First-principles data

r2SCAN gives Sr2ZnO3 (Immm, No. 71) a theoretical direct-gap volume deformation potential aV of 2.47 eV and an incompressibility K of 99.8 GPa.
r2SCAN gives Y5Ru2O12 (C2/m, No. 12) a theoretical direct-gap volume deformation potential aV of -0.51 eV, a relative change in magnetic moment per unit volumetric strain, (dM/M)/(dV/V) of 0.26 and an incompressibility K of 172 GPa.
r²SCAN+U predicts that Cr3Sb(PO4)6 (P1, No. 1) has a theoretical direct-gap volume deformation potential aV of -0.83 eV, a relative change in magnetic moment per unit volumetric strain, (dM/M)/(dV/V) of 0.60 and an incompressibility K of 65.5 GPa.
Measurements on FeVO4 (P2/c) find a bulk modulus of 174 GPa (high-pressure powder XRD). r²SCAN+U+rVV10 gives iron vanadate (P-1, No. 2) a theoretical direct-gap volume deformation potential aV of -0.55 eV, a relative change in magnetic moment per unit volumetric strain, (dM/M)/(dV/V) of 0.06 and an incompressibility K of 86.2 GPa.
r²SCAN+rVV10 predicts that Mg3ZnTe4 (P-43m, No. 215) has a theoretical direct-gap volume deformation potential aV of -2.80 eV and an incompressibility K of 41.5 GPa.
r2SCAN predicts that SrNb6O16 (Amm2, No. 38) has a theoretical direct-gap volume deformation potential aV of -2.03 eV and an incompressibility K of 179 GPa.